Computed values

According to r²SCAN, monoclinic Au2 Pd1 Rh1 Sr8 (space group No. 10) has a formation energy of -0.45 eV per atom. At the HSE06 level, CaRu2O6 (space group P-31m) shows a formation energy of -1.49 eV per atom. According to r²SCAN+rVV10, monoclinic Ca2 Mn1 O8 V2 (space group No. 12) (remark: doubtful: it includes the strain energy of another functional's geometry) has a formation energy of -2.85 eV per atom. At the r²SCAN level, orthorhombic Ge4 Hf2 Ni4 Ti1 (space group No. 71) shows a formation energy of -0.65 eV per atom. At the BEEF-vdW level, triclinic Ag4 Cr1 (space group No. 2) (remark: doubtful: it includes the strain energy of another functional's geometry) shows a formation energy of 0.25 eV per atom. According to SevenNet-0 (machine-learned potential), SrZnTeO5 (space group C2/c) has a formation energy of -1.76 eV per atom. According to PBEsol, monoclinic Ag1 As4 Cu1 Na10 (space group No. 10) has a formation energy of -0.35 eV per atom. According to PBEsol, tetragonal Bi1 N1 Te2 U2 (space group No. 115) has a formation energy of 0.10 eV per atom. At the PET-OMAD-S (machine-learned potential) level, cubic Si1 V1 (space group No. 198) shows a formation energy of -0.52 eV per atom. At the r²SCAN+rVV10 level, rhombohedral Pb1 Sn1 Te2 (space group No. 160) shows a formation energy of -0.33 eV per atom. At the r²SCAN level, monoclinic Co1 Nb1 S3 Tl1 (space group No. 11) shows a formation energy of -0.85 eV per atom. According to r²SCANh, cubic C8 Mg15 Pb1 (space group No. 216) has a formation energy of 0.34 eV per atom. According to r²SCAN+U, orthorhombic La3 Ni2 O8 Sr1 (space group No. 38) has a formation energy of -2.87 eV per atom. At the r²SCAN level, tetragonal Cu2 Fe1 Mn1 Te4 (space group No. 111) shows a formation energy of -0.23 eV per atom. As measured, La5 Sb3 (P63/mcm) has a formation enthalpy of -853.7 kJ/mol, or -1.106 eV/atom (300 K, direct-reaction isoperibol calorimetry). At the r²SCAN level, hexagonal La5 Sb3 (space group No. 193) shows a formation energy of -1.18 eV per atom. At the r²SCAN level, SrMgZn2Ga (space group Imm2) shows a formation energy of -0.29 eV per atom. According to PBE0, rhombohedral B16 Ca7 O48 Zn1 Zr8 (space group No. 148) has a formation energy of -3.00 eV per atom. At the r²SCAN+rVV10 level, C14H9BrO3S (space group P21) shows a formation energy of -0.10 eV per atom. According to r²SCAN+U, monoclinic Cs3 Cu1 F9 Hg2 (space group No. 12) has a formation energy of -2.27 eV per atom. At the r²SCAN+D3 level, mullite-type Bi2Fe4O9 (remark: D3 may have made this false) shows a formation energy of -1.58 eV per atom. At the vdW-DF3-opt2 level, monoclinic Na2 O12 Se4 Zn3 (space group No. 15) shows a formation energy of -1.30 eV per atom. At the r²SCAN level, cubic Au2 In1 Tb1 (space group No. 225) shows a formation energy of -0.80 eV per atom. At the r²SCAN level, orthorhombic Ba3 Mg4 Pd4 (space group No. 71) shows a formation energy of -0.50 eV per atom. According to r²SCAN, cubic Rh4 Sb12 Sr1 (space group No. 204) has a formation energy of -0.50 eV per atom.